Compound, Space group, Theory, Remark, Result, expt.
delafossite CuGaO2, R-3m, r2SCAN meta-GGA, -, rate of change of the band gap with pressure 26.3 meV/GPa; calculated volume deformation potential of the band gap aV -4.38 eV; calculated direct-gap volume deformation potential aV -5.40 eV; incompressibility K 167 GPa, "bulk modulus = 202 GPa (delafossite, powder)"
C6H6AgClO4, "Cmcm, orthorhombic", r2SCAN+rVV10, -, rate of change of the band gap with pressure -50.1 meV/GPa; calculated volume deformation potential of the band gap aV 1.12 eV; calculated direct-gap volume deformation potential aV 0.40 eV; incompressibility K 22.3 GPa, -
Ge2OF5, "C2/m, monoclinic", r2SCAN meta-GGA, -, rate of change of the band gap with pressure -25.1 meV/GPa; calculated volume deformation potential of the band gap aV 1.97 eV; incompressibility K 78.4 GPa, -
Hf2N2S, P-3m1, r2SCAN meta-GGA, -, rate of change of the band gap with pressure 0.7 meV/GPa; calculated volume deformation potential of the band gap aV -0.13 eV; calculated direct-gap volume deformation potential aV -0.90 eV; incompressibility K 177 GPa, -
SrSnTeO6, "P-31c, trigonal", r2SCAN meta-GGA, -, rate of change of the band gap with pressure 45.9 meV/GPa; calculated volume deformation potential of the band gap aV -4.03 eV; calculated direct-gap volume deformation potential aV -4.19 eV; incompressibility K 87.9 GPa, -
La2SeSF2, "P4mm, tetragonal", r2SCAN meta-GGA, -, rate of change of the band gap with pressure -20.1 meV/GPa; calculated volume deformation potential of the band gap aV 1.86 eV; calculated direct-gap volume deformation potential aV 1.92 eV; incompressibility K 92.6 GPa, -
DyNi(SO4)(OH)3, "Pnma, orthorhombic", r2SCAN+U, 4f levels left out; 4f moments left out, "rate of change of the band gap with pressure -26.5 meV/GPa; calculated volume deformation potential of the band gap aV 2.19 eV; calculated direct-gap volume deformation potential aV 2.12 eV; relative change in magnetic moment per unit volumetric strain, (dM/M)/(dV/V) 0.01; incompressibility K 82.5 GPa", -
MnHP2O7, "P21/c, monoclinic", r2SCAN+U, -, "rate of change of the band gap with pressure -3.3 meV/GPa; calculated volume deformation potential of the band gap aV 0.11 eV; calculated direct-gap volume deformation potential aV 0.03 eV; relative change in magnetic moment per unit volumetric strain, (dM/M)/(dV/V) 0.04; incompressibility K 34.3 GPa", -
C14H26N2O12Zn, "P-1, triclinic", r2SCAN+rVV10, -, rate of change of the band gap with pressure -110 meV/GPa; calculated volume deformation potential of the band gap aV 1.86 eV; calculated direct-gap volume deformation potential aV 2.07 eV; incompressibility K 16.9 GPa, -
BiScV2O8, P-3m1, r2SCAN meta-GGA, -, rate of change of the band gap with pressure 5.6 meV/GPa; calculated volume deformation potential of the band gap aV -0.60 eV; calculated direct-gap volume deformation potential aV 0.17 eV; incompressibility K 106 GPa, -
InAlN2, "Pmc21, orthorhombic", r2SCAN meta-GGA, -, rate of change of the band gap with pressure 26.4 meV/GPa; calculated volume deformation potential of the band gap aV -4.55 eV; calculated direct-gap volume deformation potential aV -4.55 eV; incompressibility K 173 GPa, -
beta-TaON, -, r2SCAN meta-GGA, -, rate of change of the band gap with pressure -2.4 meV/GPa; calculated volume deformation potential of the band gap aV 0.69 eV; calculated direct-gap volume deformation potential aV 1.14 eV; incompressibility K 291 GPa, -
TiV3O9, Cc, r2SCAN+U, -, "rate of change of the band gap with pressure 22.9 meV/GPa; calculated volume deformation potential of the band gap aV -0.91 eV; calculated direct-gap volume deformation potential aV -0.67 eV; relative change in magnetic moment per unit volumetric strain, (dM/M)/(dV/V) 0.14; incompressibility K 39.6 GPa", -
Ag2Ge3Te4, "C2/m, monoclinic", r2SCAN+rVV10, -, rate of change of the band gap with pressure -97.8 meV/GPa; calculated volume deformation potential of the band gap aV 3.03 eV; incompressibility K 31.0 GPa, -
BaCr(AsO4)2, "C2/m, monoclinic", r2SCAN+U, -, "rate of change of the band gap with pressure 4.3 meV/GPa; calculated volume deformation potential of the band gap aV -0.24 eV; calculated direct-gap volume deformation potential aV -0.23 eV; relative change in magnetic moment per unit volumetric strain, (dM/M)/(dV/V) 0.18; incompressibility K 56.3 GPa", -
Ag2MnSnS4, "Pmn21, orthorhombic", r2SCAN meta-GGA, -, "rate of change of the band gap with pressure 16.0 meV/GPa; calculated volume deformation potential of the band gap aV -0.89 eV; calculated direct-gap volume deformation potential aV -0.89 eV; relative change in magnetic moment per unit volumetric strain, (dM/M)/(dV/V) 0.07; incompressibility K 55.8 GPa", -
Rh2O3, Pbcn, r2SCAN meta-GGA, -, rate of change of the band gap with pressure 9.9 meV/GPa; calculated volume deformation potential of the band gap aV -2.61 eV; calculated direct-gap volume deformation potential aV -2.67 eV; incompressibility K 262 GPa, -
spinel MnCr2O4, -, r2SCAN+U, -, "rate of change of the band gap with pressure -2.9 meV/GPa; calculated volume deformation potential of the band gap aV 0.55 eV; relative change in magnetic moment per unit volumetric strain, (dM/M)/(dV/V) 0.23; incompressibility K 187 GPa", "bulk modulus = 199.2 GPa (powder, synchrotron XRD in diamond-anvil cell to 9 GPa)"
BPSe4, "I222, orthorhombic", r2SCAN+rVV10, -, rate of change of the band gap with pressure -231 meV/GPa; calculated volume deformation potential of the band gap aV 3.04 eV; calculated direct-gap volume deformation potential aV 2.24 eV; incompressibility K 13.2 GPa, -
BiCrHfO6, "P42nm, tetragonal", r2SCAN+U, -, "rate of change of the band gap with pressure 10.8 meV/GPa; calculated volume deformation potential of the band gap aV -2.07 eV; calculated direct-gap volume deformation potential aV -2.00 eV; relative change in magnetic moment per unit volumetric strain, (dM/M)/(dV/V) 0.22; incompressibility K 192 GPa", -
Sr2MnF6, P42/mnm, r2SCAN+U, -, "rate of change of the band gap with pressure -41.6 meV/GPa; calculated volume deformation potential of the band gap aV 2.77 eV; relative change in magnetic moment per unit volumetric strain, (dM/M)/(dV/V) 0.00; incompressibility K 66.7 GPa", -
GaCr2VO6, R3, r2SCAN+U, -, "rate of change of the band gap with pressure -5.6 meV/GPa; calculated volume deformation potential of the band gap aV 1.30 eV; calculated direct-gap volume deformation potential aV 1.36 eV; relative change in magnetic moment per unit volumetric strain, (dM/M)/(dV/V) 0.23; incompressibility K 233 GPa", -
Sr2V3O9, "Cc, monoclinic", r2SCAN+U, -, "rate of change of the band gap with pressure -25.8 meV/GPa; calculated volume deformation potential of the band gap aV 2.24 eV; calculated direct-gap volume deformation potential aV 2.31 eV; relative change in magnetic moment per unit volumetric strain, (dM/M)/(dV/V) 0.23; incompressibility K 87.0 GPa", -
Na3BiO(OH)4·2H2O, "P-1, triclinic", r2SCAN+rVV10, -, rate of change of the band gap with pressure 59.3 meV/GPa; calculated volume deformation potential of the band gap aV -1.94 eV; calculated direct-gap volume deformation potential aV -2.02 eV; incompressibility K 32.7 GPa, -
BiSe2, "C2/m, monoclinic", r2SCAN+rVV10, -, rate of change of the band gap with pressure -67.8 meV/GPa; calculated volume deformation potential of the band gap aV 1.67 eV; calculated direct-gap volume deformation potential aV 1.47 eV; incompressibility K 24.6 GPa, -
BiMoO4F, "P21/c, monoclinic", r2SCAN meta-GGA, -, rate of change of the band gap with pressure -88.0 meV/GPa; calculated volume deformation potential of the band gap aV 5.51 eV; calculated direct-gap volume deformation potential aV 4.37 eV; incompressibility K 62.7 GPa, -
double perovskite Ca2TiSiO6, -, r2SCAN meta-GGA, -, rate of change of the band gap with pressure 14.2 meV/GPa; calculated volume deformation potential of the band gap aV -3.08 eV; calculated direct-gap volume deformation potential aV -3.08 eV; incompressibility K 218 GPa, bulk modulus = 185 GPa (in situ X-ray diffraction equation of state)
BaZnCr2O8, "R-3, rhombohedral", r2SCAN meta-GGA, -, rate of change of the band gap with pressure -5.3 meV/GPa; calculated volume deformation potential of the band gap aV 0.29 eV; calculated direct-gap volume deformation potential aV 0.32 eV; incompressibility K 54.4 GPa, -
C10H12AgF3N2O2, "P-1, triclinic", r2SCAN+rVV10, -, rate of change of the band gap with pressure -129 meV/GPa; calculated volume deformation potential of the band gap aV 2.35 eV; calculated direct-gap volume deformation potential aV 2.34 eV; incompressibility K 18.3 GPa, -
EuGeS3, P-1, r2SCAN+rVV10, -, "rate of change of the band gap with pressure -40.5 meV/GPa; calculated volume deformation potential of the band gap aV 1.34 eV; calculated direct-gap volume deformation potential aV 1.17 eV; relative change in magnetic moment per unit volumetric strain, (dM/M)/(dV/V) 0.01; incompressibility K 33.1 GPa", -
Rb3LaBi2S6, "C2/m, monoclinic", r2SCAN+rVV10, -, rate of change of the band gap with pressure 41.9 meV/GPa; calculated volume deformation potential of the band gap aV -1.83 eV; calculated direct-gap volume deformation potential aV -1.86 eV; incompressibility K 43.6 GPa, -
Ba2V3O8(OH), P21/m, r2SCAN+U, -, "rate of change of the band gap with pressure -5.4 meV/GPa; calculated volume deformation potential of the band gap aV 0.44 eV; calculated direct-gap volume deformation potential aV 0.35 eV; relative change in magnetic moment per unit volumetric strain, (dM/M)/(dV/V) 0.17; incompressibility K 81.3 GPa", -